DFT results

According to r²SCAN, Rh<sub>2</sub>ScGe<sub>2</sub> (I4/mmm) has a Ge-site V<sub>zz</sub> of 1.86 ×10²¹ V/m², an asymmetry parameter of the electric field gradient at Ge of 0.00, a magnitude of C<sub>Q</sub>(Ge) of 8.81 MHz and a frequency of the uppermost Ge NQR line of 1.47 MHz.
According to PBEsol+D3, In<sub>2</sub>ZnAg<sub>2</sub>S<sub>5</sub> (Cm) has a calculated minimum vertical band gap of 0.264 eV.
According to HISS, Fr<sub>4</sub>OCl<sub>2</sub>(100) (I4/mmm) (11.6 Å thin film) has an E<sub>vac</sub> − E<sub>CBM</sub> of 1.1 eV.
At the r²SCAN level, CuYSi (P6<sub>3</sub>/mmc) shows an Y-site V<sub>zz</sub> of -1.44 ×10²¹ V/m², an asymmetry parameter of the electric field gradient at Y of 0.00, a Cu-site V<sub>zz</sub> of 7.30 ×10²¹ V/m², an asymmetry parameter of the electric field gradient at Cu of 0.00, a magnitude of C<sub>Q</sub>(Cu) of 38.8 MHz and a frequency of the uppermost Cu NQR line of 19.4 MHz.
According to r²SCAN, SnSr<sub>4</sub>Te<sub>2</sub> (I-42d) (spin-unpolarized) has a formation energy of -1.4 eV/atom.
According to r²SCAN, MnCuIO<sub>6</sub> (P4<sub>2</sub>nm) has a ⟨V<sub>Bader</sub>⟩(Cu) of 8.4 Å³, a ⟨V<sub>Bader</sub>⟩(Mn) of 7.6 Å³, a ⟨V<sub>Bader</sub>⟩(I) of 9.2 Å³ and a ⟨V<sub>Bader</sub>⟩(O) of 11.9 Å³.
According to HSE06 + spin-orbit coupling, hole carriers in cubic TaBiBa<sub>2</sub>O<sub>6</sub> (Fm-3m) has a (S²σ/τ)_max at T = 300 K of 9.6 ×10¹⁰ W/(m K² s), a (S²σ/τ)_max at T = 600 K of 27 ×10¹⁰ W/(m K² s) and a (S²σ/τ)_max at T = 900 K of 53 ×10¹⁰ W/(m K² s).
According to r²SCAN with the coupling to phonons, low-temperature Sn<sub>2</sub>Ni<sub>3</sub> has a r2SCAN Sommerfeld coefficient of 8.34 mJ/(mol K²).
At the r²SCAN level, Au<sub>3</sub>Ca<sub>4</sub>Sb (I4/mmm) shows an atomic volume of 25 Å^3/atom.
At the r²SCAN level, LiVOsGe (F-43m) shows an electron effective mass of 0.59 mₑ.
According to r²SCAN+U+rVV10, CrYKCl<sub>6</sub> (C2/c) has a T<sub>CW</sub> of 1.0 K.
According to r²SCAN, BaAlF6 (Fm-3m) has an energy above the convex hull of 193 meV per atom, a cohesive energy of 4.74 eV/atom and a calculated density of 2.73 g/cc.
According to HSE, silicon-site tantalum in O-Si glass (33.3 at.% Si, balance O) (site-to-site average) (remark: this method missed its lab check; a learned potential made the glass; HSE06 spreads holes too much in silica; often inside a band) has a 0 → -1 charge transition level above the valence band top, atoms fixed in the relaxed structure of charge state 0 of 7.89 eV and a vertical trap depth below the conduction band edge for q = 0 → -1 of -0.40 eV.
According to r²SCAN, AlVAsO (P4/nmm) has an Al–O nearest-neighbor distance of 1.95 Å and a V–As nearest-neighbor distance of 2.50 Å.
At the r²SCAN with HSE06 band edges level, a native oxygen interstitial in wollastonite-2M (CaSiO<sub>3</sub>) (under the most favorable growth conditions for the defect) shows a charge-state +2 formation energy (E<sub>F</sub> at the VB maximum) of 0.71 eV, a charge-state +1 formation energy (E<sub>F</sub> at the VB maximum) of 1.12 eV, a charge-state 0 formation energy (E<sub>F</sub> at the VB maximum) of 2.35 eV, a charge-state -1 formation energy (E<sub>F</sub> at the VB maximum) of 5.47 eV and a charge-state -2 formation energy (E<sub>F</sub> at the VB maximum) of 9.06 eV.
At the r²SCAN level, ordered SrZr<sub>0.5</sub>Ti<sub>0.5</sub>O<sub>3</sub>(110) (I4/m) (Sr<sub>2</sub>O<sub>2</sub>-terminated, with O beneath, from the bulk band edges) shows an E<sub>vac</sub> − E<sub>CBM</sub> of 1.1 eV.
According to HSE, Au<sub>2</sub>Cs<sub>3</sub>Br<sub>11</sub>(001) (P2<sub>1</sub>/c) (Br-terminated, with Br and AuBr beneath, from the bulk band edges) has an E<sub>vac</sub> − E<sub>CBM</sub> of 5.0 eV.
At the SevenNet-l3i5 (machine-learned potential) level, In5Sn (C2/m) shows a lowest zone-center optical phonon frequency (negative if imaginary) of -26.43 cm^-1.
According to HSE, Cu3Au-type Ir<sub>3</sub>Nb has an atomic volume of 15 Å^3/atom. Experiment gives Ir3Nb (Pm-3m) a volume of 14.72 Å³/atom (diffraction).
At the r²SCAN level, Ba2Cu3In (Fmmm) shows a calculated density of 5.77 g/cc.
According to HSE, Pt<sub>5</sub>Rh<sub>4</sub>(100) (I4/mmm) (8.2 Å thin film) has a calculated bandgap energy of 0.0 eV.
At the r²SCAN+rVV10 level, the 119Sn Mössbauer spectrum of Sn3AsS6 (P21/m) shows a ⟨δ⟩ relative to CaSnO<sub>3</sub> or SnO<sub>2</sub> of 2.37 mm/s.
According to PBEsol+DMFT, VMo8 (I4/mmm) has a maximum long-time d-shell magnetic moment in the paramagnetic phase of 0.111 μ_B, a highest instantaneous on-site magnetic moment of the d electrons of 1.818 μ_B and a mass enhancement m*/m of 1.119.
At the r²SCAN+rVV10 level, Ta<sub>2</sub>KTe<sub>4</sub> (C2/m) shows a K-site V<sub>zz</sub> of -2.36 ×10²¹ V/m², an asymmetry parameter of the electric field gradient at K of 0.12, a magnitude of C<sub>Q</sub>(K) of 3.45 MHz, a frequency of the uppermost K NQR line of 1.73 MHz, a Ta-site V<sub>zz</sub> of 12.6 ×10²¹ V/m² and an asymmetry parameter of the electric field gradient at Ta of 0.72.